DFT results

SrPdNi in Imma by HSE06 -> lowest optical phonon at the zone centre (negative if imaginary) 86.38 cm⁻¹
CaSc2Te4 in Cmcm by r²SCAN+rVV10 -> electron mass (along a) 0.28 m_e, electron mass (along b) 1.0 m_e, electron mass (along c) 1.2 m_e
C5H11MnNO6 in Cc by r²SCAN+U+rVV10 -> Neel temperature 9.3 K, mean field temperature 13 K, Curie Weiss temperature -13 K, magnon bandwidth 1.4 meV, fastest magnon speed 0.77 km/s; vs measured: Néel temperature = 8.5 K (roughly, by magnetometry)
scandium orthoniobate in C2/m by HSE06 (remark: without LO-TO splitting) -> top optical phonon 886 cm-1
Sr2Ag4GeSb3 in P-4m2 by r²SCAN+rVV10 -> mean Bader basin volume (Sr) 20.4 Å³, mean Bader basin volume (Ag) 22.4 Å³, mean Bader basin volume (Ge) 23.8 Å³, mean Bader basin volume (Sb) 30.6 Å³
MnFe6Ni7 in P4/mmm by PBEsol -> energy of formation -0.03 eV/atom
AgMnTe2 in Cm by MACE-MPA-0 (machine-learned potential) (remark: doubtful) -> volume 27.4 Å³/atom
Nb6MoFe in I4/mmm by r2SCAN -> shear modulus 60.0 GPa, Young's modulus 163 GPa, Poisson ratio 0.35, density 8.73 g/cm³, hydrostatic bulk modulus 185 GPa, universal anisotropy index 0.14